| Formula | Space group | System | measured | Functional | Result |
|---|---|---|---|---|---|
| Be3ScN3 | R-3 | - | - | r²SCAN | formation enthalpy -1.38 eV atom⁻¹ |
| orthorhombic SrAgAsO4 | Cmcm | - | - | r²SCAN | main component Vzz of the EFG tensor at As -1.87 ×10²¹ V/m²; EFG asymmetry parameter η at the As site 0.89; size of the As NMR quadrupolar coupling CQ 14.1 MHz; highest-frequency As NQR line 7.91 MHz |
| A15 V3Ir | Pm-3n | - | volume 13.70 Å³/atom (diffraction) | r²SCAN | cell volume per atom 13.4 A^3/atom |
| omega-WB2 | - | - | - | PBEsol+SOC | superconducting pairing gap 0.034 meV; London penetration depth λL 42 nm; coherence length in the superconducting state 2900 nm; phonon-enhanced Sommerfeld coefficient 2.4 mJ/(K² mol of formula units); density of states at the Fermi level for both spins 0.25 per eV per atom; plasma frequency 5.5 eV |
| Ta2NbGa | P4/mmm | - | - | r²SCAN | bare Drude plasma energy 4.19 eV; lowest principal unscreened plasma frequency 3.82 eV; lowest bulk plasmon energy 20.91 eV; solar absorptance at zero transmittance 40 %; visible light transmittance of a 10 nm film 16 %; spectral width of the hyperbolic regime 0.00 eV |
| Li4TaNb3O12 | R3 | Li on Ta's site, in the growth that favours it most | - | r2SCAN with HSE06 band edges | defect formation energy at the valence band maximum (q = +2) 3.38 eV; defect formation energy at the valence band maximum (q = +1) 3.22 eV; defect formation energy at the valence band maximum (q = 0) 5.02 eV; defect formation energy at the valence band maximum (q = -1) 7.17 eV; defect formation energy at the valence band maximum (q = -2) 9.75 eV; defect formation energy at the valence band maximum (q = -3) 11.70 eV |
| Cs2SrCaI6 | P21/c | - | - | an estimate of Ce³⁺'s light (PBEsol ΔSCF and a learned potential's force constants, scaled to measurement) | predicted energy of the 5d–4f luminescence of Ce³⁺ 3.28 eV |
| rhombohedral CsBe2SbBr8 | R-3 | - | - | r2SCAN shifted to the HSE06 gap+SOC | ordinary refractive index at 589 nm 2.20; refractive index along the c axis at 589 nm 2.23 |
| CdZnSi2P4 | I-4 | In on Cd's site | - | r2SCAN with HSE06 band edges | (+/0) defect level above the top of the valence band 2.09 eV; (+/0) defect level below the bottom of the conduction band 0.04 eV |
| V4CuGaC2 | P-6m2 | - | - | r²SCAN | formation enthalpy -0.43 eV atom⁻¹ |
| Y2PtNi | P4/mmm | - | - | r²SCAN | cell volume per atom 20.2 A^3/atom |
| triclinic AgSb2F12 | P-1 | - | - | r2SCAN+D3(BJ) | near-Fermi-level density of states (DOS, window half-width ≈ 0.4 eV) 0.209 states/eV per atom |
| orthorhombic BaPd4Pt | Cmmm | - | - | r²SCAN | R(450 nm) 56 %; R(550 nm) 56 %; R(633 nm) 60 %; R(650 nm) 60 % |
| tetragonal LaNi2Al2 | P4/nmm | - | - | r²SCAN | spectral width of the hyperbolic regime 0.00 eV; mean imaginary part of the interband dielectric function from 800 to 2500 nm 40 |
| triclinic Sr2InAlO5 | P-1 | - | - | r²SCAN | net spin moment 0.00 μB/atom |
| monoclinic C6H12F6O8S4Sr | C2/c | - | - | r2SCAN+rVV10 | sulfur 3p occupation number per atom 2.0; S 3p-band center vs. VBM (occupied states) -4.75 eV; fluorine 2p occupation number per atom 5.1; F 2p-band center vs. VBM (occupied states) -5.94 eV |